Computed values

compound; symmetry; method; result; experiment
rhombohedral perovskite lanthanum aluminum oxide; -; r2SCAN+D4; "elastic constant C33 413 GPa; elastic constant C44 125 GPa; elastic constant C66 109 GPa"; C33 = 411 GPa (Brillouin scattering and ultrasound), C44 = 121 GPa (Brillouin scattering and ultrasound), C66 = 93 GPa (Brillouin scattering and ultrasound)
Cu3Se2; R32; DFT (r2SCAN); "elastic constant C33 91.87 GPa; elastic constant C44 17.80 GPa; ν_H 0.381; isotropic aggregate V_P 3.888 km s⁻¹; transverse wave speed c_T in a polycrystalline solid 1.708 km s⁻¹; Debye temperature derived from elastic moduli 224.1 K"; -
corundum-type vanadium trioxide; R-3c; r2SCAN+rVV10; "elastic constant C33 369 GPa; elastic constant C44 101 GPa; elastic constant C66 91.8 GPa"; C33 = 332 GPa (trigonal, single crystal, 293 K, ultrasonic), C44 = 80 GPa (trigonal, single crystal, 293 K, ultrasonic)
SrAl2H2; P-3m1; DFT-PBEsol; "elastic constant C33 46.29 GPa; elastic constant C44 44.78 GPa; ν_H 0.155; isotropic aggregate V_P 5.718 km s⁻¹; transverse wave speed c_T in a polycrystalline solid 3.654 km s⁻¹; Debye temperature derived from elastic moduli 474.3 K"; -